Calculated properties

| crystal | symmetry | method | remark | E_f [eV per atom] | observed |
|---|---|---|---|---|---|
| Br2 Cs2 F2 Pd1 | Pmm2, orthorhombic | r2SCAN+rVV10 | - | -1.9 | - |
| Ge1 Te2 | I-42d, tetragonal | r2SCAN+rVV10 | - | 0.0 | - |
| Ba3Ag8 | Immm | DFT-r2SCAN | - | -0.2 | - |
| Cu1 La1 Se2 | R-3m, rhombohedral | PET-MAD-S 1.6 (machine-learned potential) | - | -1.3 | - |
| Na1 Rh1 Se2 | R-3m, rhombohedral | TM | doubtful: it includes the strain energy of another functional's geometry | -0.7 | - |
| Ga2 Mn1 Se4 | I-42m, tetragonal | DFT-r2SCAN | - | -0.8 | - |
| O54 Sn1 Zr26 | R-3m, rhombohedral | DFT-r2SCAN | - | -3.6 | - |
| La1 Pd2 Sb2 Zr1 | P-3m1, trigonal | DFT-PBEsol | - | -1.0 | - |
| Ce1 Fr1 Te2 | R-3m, rhombohedral | r2SCAN+rVV10 | - | -1.6 | - |
| HfTi2Cr | Immm | DFT-HSE06 | - | 0.3 | - |
| Al1 Co3 U2 | P6₃/mmc, hexagonal | DFT-HSE06 | doubtful: it includes the strain energy of another functional's geometry | 0.0 | - |
| S1 Sc3 Zn1 | Cmcm, orthorhombic | DFT-r2SCAN | - | -1.0 | - |
| Hf4AlGe | P4/mcc | DFT-r2SCAN | - | -0.5 | - |
| Al1 Ca2 Cu1 Ir1 | Imm2, orthorhombic | DFT-r2SCAN | - | -0.5 | - |
| Se4 Te2 V3 | Cm, monoclinic | rMS-RPBEl | doubtful: it includes the strain energy of another functional's geometry | -0.5 | - |
| Fe3 In1 Mg2 | R-3m, rhombohedral | DFT (LDA) | - | 0.1 | - |
| hexagonal La₂O₂S | - | r2SCAN+rVV10 | - | -3.5 | formation enthalpy = -1724 kJ/mol (powder, average of compiled experimental values) |
| Nb2O3 | C2/c | SCAN+rVV10 | - | -2.7 | - |
| B2 Ge1 Mg2 Rh5 | P4/mbm, tetragonal | DFT-r2SCAN | - | -0.7 | - |
| SrAuSb | P-6m2 | optB88-vdW | - | -0.9 | - |
| Mn1 Ni2 Te3 | P2₁/m, monoclinic | r2SCAN+rVV10 | - | -0.3 | - |
| Ag1 B1 F4 | Cmcm, orthorhombic | DFT-r2SCAN | - | -2.5 | - |
| Ir1 Rh6 V1 | P4/mmm, tetragonal | DFT-r2SCAN | - | -0.2 | - |
| W3P2N | R32 | PET-OMAD-S (machine-learned potential) | - | -0.2 | - |